At the PBEsol level, triclinic K2H4CoSe2O10 (space group #2) shows a ΔHf of -1.1 eV per atom. At the r2SCAN level, monoclinic Li2MnUSe4 (space group #10) shows a ΔHf of -1.4 eV per atom. According to HSE06+D3(BJ), triclinic C32H26P2O4 (space group #2) has a ΔHf of -0.1 eV per atom. At the r2SCAN level, cubic PdHg (space group #198) shows a ΔHf of -0.1 eV per atom. In experiments on PdHg (P4/mmm), the formation enthalpy is -11.3 kcal/mol. According to r2SCAN, rhombohedral CsK3Au4 (space group #166) has a ΔHf of -0.3 eV per atom. According to r2SCAN, tetragonal LaLuMn4Ge4 (space group #123) has a ΔHf of -0.6 eV per atom. According to r2SCAN, tetragonal NdPd2As2 (space group #139) has a ΔHf of -0.9 eV per atom. According to r2SCAN, orthorhombic CsTlZnF6 (space group #74) has a ΔHf of -2.5 eV per atom. According to r2SCAN, CrTiO4 (space group Cmmm) has a ΔHf of -2.7 eV per atom. At the rVV10 level, monoclinic C10H8N2Se2 (space group #14) shows a ΔHf of 0.0 eV per atom. According to r²SCAN+rVV10, SnSb4Te7 (space group P-3m1) has a ΔHf of -0.2 eV per atom. As measured, it has a formation enthalpy of -202.4 kJ/mol (powder, 298 K, EMF of concentration cells). According to r2SCAN, monoclinic Cu2HfTe2Se (space group #12) has a ΔHf of -0.6 eV per atom. According to PBEsol, rhombohedral HgCdSTe (space group #160) has a ΔHf of -0.3 eV per atom. According to rVV10, trigonal Ca2Al2S2Se3 (space group #164) has a ΔHf of -1.5 eV per atom. According to r2SCAN, trigonal LaRhTeO6 (space group #163) has a ΔHf of -1.9 eV per atom. According to PBEsol, orthorhombic CaY2Au2AgIn3 (space group #44) has a ΔHf of -0.7 eV per atom. At the PBEsol level, orthorhombic MgAgZn2Se4 (space group #40) shows a ΔHf of -0.6 eV per atom. According to r²SCAN+rVV10, monoclinic C7H6Cu2I2N2 (space group #14) has a ΔHf of -0.1 eV per atom. At the r2SCAN level, a randomly mixed alloy of Ge1−xSnx (x = 0.633) (space group #227) shows a ΔHf of 0.0 eV per atom. At the r2SCAN level, monoclinic La4RhSn (space group #11) shows a ΔHf of -0.6 eV per atom. At the r2SCAN level, tetragonal Sr2CaAu2 (space group #127) shows a ΔHf of -0.7 eV per atom. According to r2SCAN, tetragonal CaVIrGe2 (space group #119) (remark: doubtful) has a ΔHf of -0.6 eV per atom. At the optB88-vdW level, rhombohedral GePTe3 (space group #148) shows a ΔHf of 0.1 eV per atom. At the r²SCAN+rVV10 level, orthorhombic Nd2CuSbSe5 (space group #62) shows a ΔHf of -1.3 eV per atom.